Simulation summary

With r2SCAN meta-GGA, we obtain for InNi3 [No. 194] an average on-site force constant of Ni of 124 N/m and an average on-site force constant of In of 169 N/m.
Calculations on Na4O4Sn [No. 2] with r²SCAN+rVV10 yield a volumetric mass density of 3.46 g/cm³, an energy relative to competing phases of 42 meV atom⁻¹ and a crystal binding energy relative to isolated atoms of 3.89 eV per atom.
With r2SCAN meta-GGA, we obtain for CdS2Se2Zn3 [No. 115] a calculated largest energy gap near the Fermi level of 1.804 eV and a calculated energy separation between the highest filled and lowest empty states of 1.804 eV.
With r2SCAN meta-GGA, we obtain for VFe2Pd6 [Fmmm] (remark: doubtful) an E_form of -0.23 eV per atom.
With r2SCAN meta-GGA, we obtain for orthorhombic perovskite CaMnO3 a calculated VBM–CBM gap of 1.38 eV. As measured, it has an optical gap of 1.55 eV (at room temperature, from the onset of optical conductivity).
Calculations on a (11-20) slab of Bi2CoHf6 [No. 189] (spin-restricted) with r2SCAN meta-GGA yield an E_surf of 1.44 J/m2.
With r²SCAN+rVV10, we obtain for a neutral interstitial nitrogen atom (N_i) in Fe2MnNi12Pt [No. 139] (32-atom supercell, referenced to the pure elements) (remark: doubtful: it includes the strain energy of another functional's geometry) an E_form of 0.75 eV.
Calculations on F8Sn2Zr [No. 12] with r²SCAN and r²SCAN+rVV10 yield a static εr of 14.0.
With r2SCAN meta-GGA, we obtain for CuS3Ta [No. 62] a calculated minimum direct energy gap of 0.63 eV. When CuS3Ta (Pnma) is measured, the optical gap is 1.0 eV (roughly, at an unstated temperature, by diffuse reflectance, on a powder).
With r2SCAN meta-GGA, we obtain for C3LiN3O3Sr [No. 15] (at a temperature of 300 K) a cubic force at classical thermal amplitudes (% of harmonic) of 11, a percentage contribution of four-phonon processes to the scattering of heat-carrying phonons of 12 and a 100 × κC/(κP + κC) of 18.
Calculations on Al2CrNi9 [No. 123] with r2SCAN meta-GGA yield an E_form of -0.28 eV per atom.
With r2SCAN meta-GGA, we obtain for a (001) slab of GaNb5 [No. 65] (outermost layer 3 Nb, subsurface Nb2Ga) a work function φ of 4.14 eV.
With r2SCAN meta-GGA, we obtain for NbRh2Zn [Fm-3m] a DOS within ~0.2 eV of EF of 0.733 states/eV per atom, an average electron speed at the Fermi level of 2.811 10⁵ m/s, a Drude plasma energy ħω_p averaged over directions of 3.409 eV and a direction-averaged ρλ of 13.44 10⁻¹⁶ Ω m².
With r²SCAN+rVV10, we obtain for Ba8IrF2 [C2/m] an EFG tensor eigenvalue Vzz for F of 0.35 ×10²¹ V/m² and a fluorine electric field gradient (EFG) asymmetry parameter of 0.01.
Calculations on an iron atom occupying a cobalt lattice site (Fe_Co) in Co2Rb2RhS4 [No. 69] (1 out of 8) with HSE03 yield a calculated largest energy gap near the Fermi level of 1.286 eV, a calculated energy separation between the highest filled and lowest empty states of 1.286 eV, a net spin magnetisation per cell of 13 μ_B and a maximum site-projected spin moment of 2.349 μ_B.
With r²SCAN+rVV10, we obtain for Ag3Cl10Rb4 [No. 139] a wavelength of the dip in R(λ) of 420 nm and a reflectivity at the dip of 1 %.
Calculations on the rhombohedral PtTe (0001)/cubic GaAs (110) interface, lattice match 3 with r²SCAN+rVV10 (remark: this method failed a lab check: work of separation) yield a work per unit area to separate the interface into two free surfaces of 0.300 J/m2.
Calculations on La8PdSn2 [C2/m] with r2SCAN meta-GGA yield a mean Bader charge on lanthanum atoms of 0.73 e, a mean Bader charge on palladium atoms of -2.07 e and a mean Bader charge on tin atoms of -1.90 e.
Calculations on Ga2InP3 [No. 36] (-1.2% (100) biaxial strain) with PET-MAD-S 1.6 (machine-learned potential) yield an energy relative to the unstrained structure of 3.141 meV atom⁻¹ and a ⟨σ∥⟩ (tension positive) of -1.937 GPa.
Calculations on Cl6GaSb [No. 14] with r²SCAN+rVV10 yield an electron effective mass me* at 7° from a of 6.6 m_0, a b-axis electron effective mass of 6.7 m_0 and an electron effective mass at 7° from c* of 14 m_0.
With r2SCAN meta-GGA, we obtain for Ag12AlMg3 [No. 123] a volume of 17.3 Å3/atom.
Calculations on crystalline Mo3TiC4 on top of amorphous Al2O3, with 4.5 interfacial O atoms per nm² with r2SCAN meta-GGA (remark: a learned potential made the glass; this method failed its lab check) yield an effective gate work function φm,eff of 4.255 eV.
With r2SCAN meta-GGA, we obtain for BaCu2GeS4 [No. 152] (at a temperature of 300 K) a lattice thermal conductivity (κl) along [100] of 1.9 W/m-K, a b-direction phonon thermal conductivity kph of 1.9 W/m-K and a κL,c of 1.7 W/m-K.
With HSE06 hybrid DFT, we obtain for a (31-1) slab of Ca2Hf3O8 [No. 12] (outermost layer O, subsurface O and HfO, from the bulk band edges) an E_vac − E_CBM of 1.75 eV.
Calculations on Ba2NiTe4O10Cl2 [P-1] with r²SCAN+U yield an EFG tensor eigenvalue Vzz for Ba of -4.62 ×10²¹ V/m², a barium electric field gradient (EFG) asymmetry parameter of 0.77, a Ba quadrupolar coupling magnitude of 26.3 MHz, a highest NQR transition frequency for Ba of 14.4 MHz, an EFG tensor eigenvalue Vzz for Ni of 6.17 ×10²¹ V/m² and a nickel electric field gradient (EFG) asymmetry parameter of 0.50.
Calculations on the 6H-SiC (0001)/ZrSi2 interface with r²SCAN with HSE06 band edges (remark: this method failed its lab check) yield an Ec − EF at the interface of 1.17 eV and an EF − Ev at the interface of 1.74 eV.
With r²SCAN with spin–orbit coupling, we obtain for hole-type charge carriers in AgSnY [No. 186] (remark: The undoped crystal's own electrons and holes change the coefficient by 10 μV/K or more up to 10²⁰ per cm³ at 300 K, up to 10²⁰ at 600 K and up to 10²¹ at 900 K, and the second set's often at heavier doping and lower temperature too. Those values, of which some even have their sign reversed, hang on the overlap, and on giving electrons and holes the same relaxation time. r2SCAN can close a real gap. HSE06 gives these bands no gap) a thermopower S with 1e+18 carriers/cm³ at 900 K of -29 uV/K, a thermopower S with 1e+19 carriers/cm³ at 900 K of -29 uV/K, a thermopower S with 1e+20 carriers/cm³ at 900 K of -26 uV/K and a thermopower S with 1e+21 carriers/cm³ at 900 K of 30 uV/K.
With r²SCAN+rVV10 with HSE06 band edges, we obtain for monolayer MoSe2 contacted by CuZn (110) (remark: this method failed a lab check: a barrier's change between two contacts, against spectra) an Ec − EF at the interface of 0.594 eV and an EF − Ev at the interface of 1.211 eV.
With r2SCAN meta-GGA, we obtain for AuNi3Si6 [No. 166] a mean Bader charge on nickel atoms of -0.98 e, a mean Bader charge on gold atoms of -0.58 e and a mean Bader charge on silicon atoms of 0.58 e.
With r²SCAN+rVV10, we obtain for a random solid solution of CdGe(As1−xPx)2 (x = 0.104) [No. 122] an average cadmium–arsenic nearest-neighbour (NN) separation of 2.63 Å, an average cadmium–phosphorus nearest-neighbour (NN) separation of 2.56 Å, an average germanium–arsenic nearest-neighbour (NN) separation of 2.43 Å and an average germanium–phosphorus nearest-neighbour (NN) separation of 2.35 Å.
With r²SCAN with HSE06 band edges, we obtain for interstitial P in hexagonal Li3P [P63/mmc] (remark: further charges may be stable) a trap level Et − Ev (1+/3+) of 0.41 eV, a trap depth Ec − Et (1+/3+) of 0.89 eV, a trap level Et − Ev (0/1+) of 0.60 eV, a trap depth Ec − Et (0/1+) of 0.70 eV, a trap level Et − Ev (1-/0) of 0.65 eV and a trap depth Ec − Et (1-/0) of 0.65 eV.
Calculations on SrRh2As2 [I4/mmm] (+3.6% uniaxial strain along [001], other dimensions held) with HSE06 hybrid DFT (remark: without LO-TO splitting) yield a maximum zone-center phonon frequency (no LO-TO splitting) of 253 1/cm.